Simulation summary

[r2SCAN+rVV10] ThP2O7 (C2/c): average volume per atom = 18 Å3/atom
[r²SCAN] Na2Fe2OSe2 (I4/mmm): maximum local moment m_max = 3.22 μ_B, magnetization = 0.00 T, min(E_non-FM) − E_FM = -33 meV per magnetic atom [experimental value: ordered moment 3 μB (powder, for Fe, 57Fe Mössbauer hyperfine field extrapolated to 0 K)]
[optB86b-vdW] Ga2Al2SeS5 (P2/m): exfoliation energy normalised by in-plane area = 19.9 meV/Å²
[r2SCAN+U] Fr2Fe2U3O13 (R-3m): average volume per atom = 18 Å3/atom
[GGA-PBEsol] TaNbC2 (11-20) (P-6m2), film thickness 3.7 Å: mean density of states in a window of roughly ±0.2 eV centred on E_F = 0.318 states/eV per atom
[GGA-PBE] LaZn (Pm-3m), at 4 GPa: mean density of states in a window of roughly ±0.2 eV centred on E_F = 0.973 states/eV per atom, ⟨v_F⟩ = 4.432 10⁵ m/s
[r2SCAN+U] K2AgFeF6 (Fm-3m): average volume per atom = 16 Å3/atom
[the Bethe-Salpeter equation (on r2SCAN's bands)] perovskite NaMgH3: BSE binding energy of the lowest singlet exciton = 0.590 eV
[GGA-PBEsol] KFe2Se2 (I4/mmm): average volume per atom = 19 Å3/atom
[GGA-PBEsol] HfWTi2O8 (C222): lattice constant a = 5.519 Å, cell length b = 9.740 Å, lattice parameter c = 5.516 Å, density = 6.564 g/cm^3, mean distance to the closest neighbouring atom = 1.962 Å
[r²SCAN] TiNb3 (P4/mmm): lowest Γ-point phonon frequency excluding acoustic modes (imaginary reported as negative) = 97.04 1/cm
[r2SCAN, of the electrons alone] CsSnBr3 (I4/mcm): optical birefringence = 0.184, refractive index = 2.425